DFT results

Formula	Symmetry	Theory	Result	experiment
Na5Cr2Nb3O10	R3m, No. 160	r2SCAN	computed smallest valence-to-conduction band separation at the same k-point 1.57 eV	-
2H-CuAlO2	P63/mmc	HSE06	computed smallest valence-to-conduction band separation at the same k-point 3.94 eV; crystallographic density Dx 5.11 g/cm3; energy above the convex hull of competing phases -35 meV/atom	CuAlO2 (rhombohedral, R-3m): density = 5.104 g/cm³ (X-ray)
MgMn3Fe8O16	Pm, No. 6	r2SCAN+U	computed smallest valence-to-conduction band separation at the same k-point 1.21 eV	-
Na2CuAs	Cmcm	HSE06	computed smallest valence-to-conduction band separation at the same k-point 1.39 eV	-
K2AgAsCl6	Fm-3m, No. 225	HSE06	computed smallest valence-to-conduction band separation at the same k-point 3.27 eV; crystallographic density Dx 2.84 g/cm3; energy above the convex hull of competing phases 48 meV/atom	-
Ba3P14	C2, No. 5	HSE06	computed smallest valence-to-conduction band separation at the same k-point 2.13 eV	-
La2NbSiN5	Ima2, No. 46	r2SCAN	computed smallest valence-to-conduction band separation at the same k-point 1.57 eV	-
CsK2AgO2	I4/mmm, No. 139	HSE06	computed smallest valence-to-conduction band separation at the same k-point 2.93 eV; crystallographic density Dx 4.02 g/cm3	-
PtSnO4	P21/c, No. 14	HSE06	computed smallest valence-to-conduction band separation at the same k-point 2.77 eV	-
Na2Ga2Se3	C2/m, No. 12	HSE06	computed smallest valence-to-conduction band separation at the same k-point 2.13 eV	-
thallium chloride	R-3m, No. 166	HSE06+D3	computed smallest valence-to-conduction band separation at the same k-point 4.55 eV	TlCl (CsCl structure, Pm-3m): smallest direct gap = 3.41 eV (4.2 K, X6+ to X6-)
BaCaPb	Pnma, No. 62	HSE06	computed smallest valence-to-conduction band separation at the same k-point 0.65 eV; crystallographic density Dx 5.43 g/cm3; energy above the convex hull of competing phases -56 meV/atom	-
SrCaPb	Pnma, No. 62	HSE06	computed smallest valence-to-conduction band separation at the same k-point 0.62 eV	-
Mn(CN)2	P42nm, No. 102	HSE06	computed smallest valence-to-conduction band separation at the same k-point 5.23 eV	-
SrBiO2Cl	I41/amd, No. 141	r2SCAN+rVV10	computed smallest valence-to-conduction band separation at the same k-point 3.78 eV	SrBiO2Cl (Cmcm): band gap = 3.5 eV (powder)
BaB3O5(OH)	P21, No. 4	HSE06	computed smallest valence-to-conduction band separation at the same k-point 7.12 eV	-